## InNbS₂ in P6̄m2
hybrid DFT (HSE06) results
theoretical band gap with spin-orbit coupling: 0.00 eV

## K₂ScUTe₄ in P2/m
r2SCAN+rVV10 results
nearest neighbours (Sc–Te): 2.98 Å
nearest neighbours (U–Te): 3.15 Å
nearest neighbours (K–Te): 3.41 Å

## ferroelectric LiNbO3 in R3c, +2% biaxial strain in the (0001) plane
DFT (r2SCAN) results
energy relative to the unstrained cell: 5.749 meV/atom
mean in-plane stress, positive in tension: 4.197 GPa

## CoPtRu₂Si₅ in P3m1
r2SCAN+rVV10 results
volume: 14.5 Å³ per atom

## Sc₂SO₆ in P2₁2₁2₁
DFT (r2SCAN) results
volume: 9.9 Å³ per atom

## MgGa₂Se₄ in I4̄
r2SCAN+rVV10 shifted to the HSE06 gap results
refractive index at long wavelengths: 2.45
electronic permittivity: 5.99
refractive index at 589 nm: 2.61
birefringence at long wavelengths: 0.011
birefringence at 589 nm: 0.022
Abbe number: 11
observed: size of the birefringence = 0.048 (at 546 nm, polarizing microscope with Berek compensator)

## V₄WRu in Cmmm, -2% biaxial strain in the (001) plane
hybrid DFT (HSE06) results
theoretical band gap: 0.00 eV

## CsAlO2 in I4/mmm
r2SCAN0 results
volume: 17.7 Å³ per atom
observed: CsAlO2 (Fd-3m): volume = 16.60 Å³/atom (diffraction)

## W3MoAl in C2/m
DFT (r2SCAN) results
field gradient Vzz (Mo): -4.38 ×10²¹ V/m²
field gradient's asymmetry (Mo): 1
quadrupole coupling size (Mo): 2.33 MHz
highest NQR line (Mo): 0.617 MHz
field gradient Vzz (Al): 0.72 ×10²¹ V/m²
field gradient's asymmetry (Al): 0.20

## Al4N3P in Cm, +1.5% shear strain between [010] and [100]
PET-OMat-S (machine-learned potential) results
remark: without LO-TO splitting
highest zone-center phonon frequency: 629 cm⁻¹

## Ag₂In₂SeS₃ in C2
HSE06+SOC results
undoped carriers of each sign (900 K): 6.7e+15 per cm³

## V₃Cr₂Pd in P4/mmm
DFT (r2SCAN) results
net magnetic moment: 0.18 μB per atom

## Ta2O5 in C2/m, electrons
HSE06+SOC results
Seebeck coefficient at 300 K (doping 1e+18 per cm³): -453 μV/K
Seebeck coefficient at 300 K (doping 1e+19 per cm³): -260 μV/K
Seebeck coefficient at 300 K (doping 1e+20 per cm³): -105 μV/K
Seebeck coefficient at 300 K (doping 1e+21 per cm³): -46 μV/K

## Zr₃Au₂Ga₄ in C2/m
DFT (r2SCAN) results
unscreened plasma energy of free electrons: 3.35 eV
least unscreened plasma energy over polarisations: 2.92 eV
lowest plasmon: 14.80 eV
sunlight absorbed by an opaque piece: 47 %
daylight through a 10 nm film: 25 %
width of hyperbolic range: 0.00 eV

## Zr8In in I4/mmm
hybrid DFT (HSE06) results
density of states within about 0.2 eV of the Fermi level: 0.813 states/eV per atom

## InGa2Al2 in C2/m
DFT (r2SCAN) results
mean Bader charge (In): 0.34 e
mean Bader charge (Ga): -1.12 e
mean Bader charge (Al): 0.95 e

## Ba₃Fe₂PtO₉ in C2/m
DFT (r2SCAN) results
net magnetic moment: 0.00 μB per atom

## amorphous Sn54Zn23Zr14W9 oxide
r2SCAN+rVV10 results
remark: a learned potential made the glass
density: 6.26 g/cm³

## Mg8Pt2Ge in Immm
DFT (r2SCAN) results
theoretical band gap with spin-orbit coupling: 0.00 eV

## K₄IrO₆ in R3̄c
DFT (r2SCAN) results
net magnetic moment: 0.09 μB per atom

## cubic quadruple perovskite Mn₇CdO₁₂
PBEsol+DMFT results
largest lasting moment of a d shell in the paramagnet: 3.948 μB
largest instantaneous moment of a d shell: 4.029 μB

## NaLiLa4Co2O12 in P-1
DFT (r2SCAN) results
formation energy: -2.53 eV per atom

## Mo₂RhPd in P4/mmm
DFT (r2SCAN) results
unscreened plasma energy of free electrons: 6.26 eV
least unscreened plasma energy over polarisations: 5.04 eV
lowest plasmon: 9.96 eV
plasmonic quality −ε1/ε2 at 633 nm: 0.19
sunlight absorbed by an opaque piece: 31 %
daylight through a 10 nm film: 10 %

## P21/m Ir4Si5(001) on I-42d ZnGeAs2(100)
r2SCAN+rVV10 with HSE06 band edges results
remark: this method failed a lab check: a barrier's change between two metals on one substrate
electron barrier: 0.64 eV
hole barrier: 0.39 eV

## TaRuRhIr in Pmmm
DFT (r2SCAN) results
wavelength (dip in reflectance): 720 nm
reflectance (dip in reflectance): 53 %

## NiCo3(PO4)4 in Pm
r2SCAN+U results
log moment slope with log volume: 0.27
hydrostatic bulk modulus: 64.5 GPa

## Na₂HgTe₂ in Ibam
r2SCAN+rVV10 results
theoretical least direct gap: 1.42 eV
theoretical band gap with spin-orbit coupling: 0.63 eV

## In₃PAsSb in Pm, -1% biaxial strain in the (001) plane
DFT (r2SCAN) results
lattice constant a: 7.519 Å
lattice constant b: 4.328 Å
lattice constant c: 10.78 Å
density: 5.415 g/cm³
mean distance to the nearest neighbour: 2.618 Å
shortest distance from As to its first shell of neighbours: 2.593 Å

## Mg4Pd5Ga in P4/mmm
DFT (r2SCAN) results
nearest neighbours (Pd–Ga): 2.62 Å
nearest neighbours (Mg–Pd): 2.73 Å

## P6₃/mmc MoSe₂(0001)/P4₂/mnm GeO₂(100)
r2SCAN+rVV10 results
work of separation: 0.32 J/m²
shortest distance across: 3.17 Å
interface dipole: -0.45 eV

## Ca₃SiO in Imma, holes
HSE06+SOC results
Seebeck coefficient at 600 K (doping 1e+18 per cm³): 502 μV/K
Seebeck coefficient at 600 K (doping 1e+19 per cm³): 314 μV/K
Seebeck coefficient at 600 K (doping 1e+20 per cm³): 142 μV/K
Seebeck coefficient at 600 K (doping 1e+21 per cm³): 46 μV/K

## C₂₀H₁₆N₄O₄ in P1̄
r2SCAN+rVV10 shifted to the HSE06 gap results
refractive index at long wavelengths: 1.89
electronic permittivity: 3.57
refractive index at 589 nm: 1.97
birefringence at long wavelengths: 0.558
birefringence at 589 nm: 0.661
Abbe number: 14